| Crystal | Space group | System | Method | Result | experiment |
|---|---|---|---|---|---|
| barium germanide (BaGe$_2$) | Pnma | - | DFT-r2SCAN | mean vibrational wavenumber of the Ba sublattice 75 1/cm; mean vibrational wavenumber of the Ge sublattice 139 1/cm | - |
| Ti-Co-Be-Ga compound TiCoBeGa | F$\bar{4}$3m | - | DFT-r2SCAN | E above hull 82 meV/atom; atomisation energy per atom 4.36 eV/atom; mass density 6.57 g/cm3 | - |
| UK2CsF6 | No. 146 | - | r²SCAN+U | E above hull 54 meV/atom; mass density 4.17 g/cm3 | - |
| In$_5$PAsSb$_3$ | Imm2 | - | SG4 | theoretical gap between the highest occupied and lowest unoccupied levels 0.000 eV | - |
| ZnN2H4Te | P21 | - | DFT-r2SCAN | Kurtz–Perry effective second-harmonic generation coefficient d$_{KP}$ 4.73 pm/V; largest nonlinear optical coefficient d with fundamental and second harmonic polarised in the same direction 7.09 pm/V; Miller's delta 0.105 pm/V | - |
| Ba2TeSe | R-3m | holes | HSE06+SOC | Seebeck coefficient α for a doping density of 1e+18/cm³ at room temperature 423 μV K⁻¹; Seebeck coefficient α for a doping density of 1e+19/cm³ at room temperature 237 μV K⁻¹; Seebeck coefficient α for a doping density of 1e+20/cm³ at room temperature 110 μV K⁻¹; Seebeck coefficient α for a doping density of 1e+21/cm³ at room temperature 44 μV K⁻¹ | - |
| zero-dimensional perovskite PbCs$_4$Br$_6$ | R$\bar{3}$c | structure relaxed with r2SCAN+rVV10 | LC-ωPBE | theoretical direct gap E$_g$^dir 9.42 eV | optical gap 3.94 eV (single crystal, 295 K, optical absorption) |
| hexagonal Co$_3$N | - | biaxially strained by -1% in the (11$\bar{2}$0) plane | DFT-r2SCAN | net magnetization 0.92 μB per atom | - |